Computed values

1. TaB₂(0001) (P6/mmm) on a Nd₂O₂Se(0001) (P-3m1) substrate: r²SCAN+rVV10 (remark: this method failed a lab check: work of separation) work of interfacial separation 2.00 J m⁻²
2. Ag2PS3 (P212121): DFT (r2SCAN) Pugh's ratio B/G 2.46, P-wave velocity V_P 3.42 km s⁻¹, transverse sound velocity 1.76 km s⁻¹, average sound speed v_avg 1.97 km s⁻¹, Debye temperature θ_D 214 K, minimum lattice contribution to the thermal conductivity 0.51 W/(m K)
3. barium indium chromium oxide BaInCr₂O₈ (P-3): r²SCAN+U (remark: has imaginary modes) largest imaginary phonon frequency -91 cm^-1
4. Ca₃Mn₂CmO₈ (P4mm): r²SCAN+U calculated band gap in the semiconducting spin channel 2.79 eV
5. tantalum vanadium silicide TaVSi (Pnma): DFT (r2SCAN) bulk elastic modulus 221 GPa
6. C9H12N2O (P21): hybrid DFT (HSE06) calculated E_g 3.80 eV
7. lead cadmium tin selenide Pb₂Cd₂SnSe₅ (R-3m), R-3m-type order, 0% pairs of dissimilar atoms: WC calculated E_g 0.44 eV
8. TlPbI3 (Cmcm): r²SCAN and r²SCAN+rVV10 high-frequency relative permittivity 6.15, ionic dielectric constant ε_ion 14.4, refractive index 2.48, linear birefringence 0.135, reflectivity below the band gap 0.181, α_e 30.6 Å³ per formula unit
9. Y₄SbAsSe₂ (P2/m): r²SCAN+rVV10 ratio of absorption cross-section to particle volume for a small sphere suspended in water at wavelengths of 400 to 700 nm 11 μm²/μm³, ratio of absorption cross-section to particle volume for a small sphere suspended in water at wavelengths of 700 to 1350 nm 21 μm²/μm³
10. silver gallium oxide AgGaO₂ (I-42d): DFT (r2SCAN) bulk elastic modulus 114 GPa [expt.: AgGaO2 (3-layer polytype, R-3m): bulk modulus 169 GPa (powder, synchrotron XRD to 9.7 GPa)]
11. PrRu2P2 (I4/mmm): DFT (r2SCAN) DOS at E_F 0.39 per eV per atom
12. scandium nickel silicide ScNi₃Si₂ (P6/mmm): DFT (r2SCAN) ρλ along the worst axis 16.9 ×10⁻¹⁶ Ω m², charge-current spin polarization P_j -7 %
13. Zn2SiO4 (I-42m), (100) surface, 7.1 Å film: DFT (r2SCAN) surface ionization energy 8.01 eV
14. BiAlO₃(11-20) (R3c) covered by V₂AlC(0001) (P6₃/mmc): r²SCAN+rVV10 with HSE06 band edges (remark: this method failed a lab check: a barrier's change between two metals on one substrate) p-type SBH 2.69 eV
15. titanium bismuth oxide TiBiO₃ (Pm-3m): DFT (PBEsol) (remark: without LO-TO splitting) maximum zone-center phonon frequency (no LO-TO splitting) 538 cm^-1
16. sodium manganese titanium sulfide Na₂Mn₂TiS₆ (C2/m): hybrid DFT (HSE06) calculated E_g 1.33 eV
17. RbFeBP2O8(OH) (P21/c): r²SCAN+U hole mass along an axis tilted 12° from [101] 4.8 m_0, hole mass along the b-axis 12 m_0, hole mass along an axis tilted 13° from [10−1] 23 m_0
18. magnesium selenide MgSe₂ (Pnnm): DFT (PBEsol) elastic Debye temperature θ_D 267.1 K
19. KGaPo₂ (I4/mcm): r²SCAN+rVV10 electron effective mass in the ab plane 0.24 m_0, effective mass of electrons along the crystallographic c axis 0.23 m_0
20. CsSi3As3 (Pbam): DFT (r2SCAN) volumetric mass density 3.74 g/cc, E_compound − E_competing phases -56 meV/atom, cohesion energy 3.67 eV/atom
21. C2S2Cl4 (P21/c): r²SCAN+rVV10 Pugh's ratio B/G 1.96, P-wave velocity V_P 2.97 km s⁻¹, transverse sound velocity 1.64 km s⁻¹, average sound speed v_avg 1.82 km s⁻¹, Debye temperature θ_D 195 K, minimum lattice contribution to the thermal conductivity 0.45 W/(m K)
22. rubidium potassium phosphide RbK₂P (Fm-3m), (110) face, 14.0 Å slab: DFT (PBEsol) surface ionization energy 2.48 eV
23. Hg₄CdTeSe₄ (I-4m2): DFT (PBEsol) bulk elastic modulus 49 GPa
24. CuAu-I ordered In₀.₅Ga₀.₅As, vacancy on the Ga sublattice adjacent to a substitutional Zn impurity at the Ga site, alloy with ordered site occupancy: hybrid DFT (HSE06) (remark: Zn_Ga–v_Ga(-1) can rearrange into a lower defect; Zn_Ga–v_Ga can rearrange into a lower defect; v_Ga can rearrange into a lower defect) binding energy E_b (energy cost of separating the pair) for E_F at the VBM 0.05 eV, binding energy E_b (energy cost of separating the pair) for neutral defects 0.05 eV